Simulation summary

In the lab, CH4N2S (Pnma) shows a bulk modulus of 7.56 GPa (single crystal, 293 K, from the ultrasonic elastic constants of Haussühl & Pähl). Within r2SCAN+rVV10, thiourea (thiocarbamide) (Pnma, no. 62) is found to have a bulk elastic modulus of 12 GPa. Within DFT (r2SCAN), L10 MnGa (P4/mmm) is found to have a bulk elastic modulus of 101 GPa. Within DFT (r2SCAN), TiVB₄ (P6/mmm, no. 191) is found to have a bulk elastic modulus of 277 GPa. Within DFT (r2SCAN), ZnAlMoS₄ (Imm2, no. 44) is found to have a bulk elastic modulus of 95 GPa. Co₈AlB₃ (P422, no. 89) was studied in MACE-MPA-0 (machine-learned potential), where its bulk elastic modulus equals 221 GPa. Nb2V5W4 (P-1) was studied in DFT (r2SCAN), where its bulk elastic modulus equals 229 GPa. ZrTi2AuC (P4/mmm) was studied in DFT (r2SCAN), where its bulk elastic modulus equals 173 GPa. Within hybrid DFT (HSE06), LaYAuZn (P4mm, no. 99) is found to have a bulk elastic modulus of 63 GPa. Within DFT (r2SCAN), Gd7YO12 (I212121) is found to have a bulk elastic modulus of 143 GPa. Within DFT (PBEsol), Ir₅Au (P4/mmm, no. 123) is found to have a bulk elastic modulus of 329 GPa. Zn(C₂H₃O₂)₂·2H₂O (C2/c, no. 15) was studied in r2SCAN+rVV10, where its bulk elastic modulus equals 19 GPa. Within DFT (r2SCAN), Ba₂Pt₇O₁₈ (P1̄, no. 2) is found to have a bulk elastic modulus of 143 GPa. Within r2SCAN+rVV10, Y4Ag2Sb (I-42d) is found to have a bulk elastic modulus of 64 GPa. Within rVV10, HgP₂ (P3̄m1, no. 164) is found to have a bulk elastic modulus of 32 GPa. SrPdAu₄In (I4̄m2, no. 119) was studied in DFT (r2SCAN), where its bulk elastic modulus equals 103 GPa. Within DFT (PBEsol), Au3Cu2 (R-3m) is found to have a bulk elastic modulus of 168 GPa. Within r2SCAN+rVV10, HgCdTe2 (R3m) is found to have a bulk elastic modulus of 43 GPa. Y5HfZn6 (Immm) was studied in DFT (r2SCAN), where its bulk elastic modulus equals 73 GPa. Within SevenNet-0 (machine-learned potential), YLu₃Sb₂Se₂ (Cm, no. 8) is found to have a bulk elastic modulus of 77 GPa. Within SevenNet-0 (machine-learned potential), Sc₂VPO₈ (Amm2, no. 38) is found to have a bulk elastic modulus of 78 GPa. Within r2SCAN+U, InMoOF₂ (P4/mmm, no. 123) is found to have a bulk elastic modulus of 110 GPa. CsTi₃Bi₅ (P6/mmm, no. 191) was studied in SCAN, where its bulk elastic modulus equals 26 GPa. FeCo₃Pd₃ (Cm, no. 8) was studied in PET-OMat-S (machine-learned potential), where its bulk elastic modulus equals 145 GPa. SrHg₄O₅ (I4/m, no. 87) was studied in DFT (r2SCAN), where its bulk elastic modulus equals 99 GPa.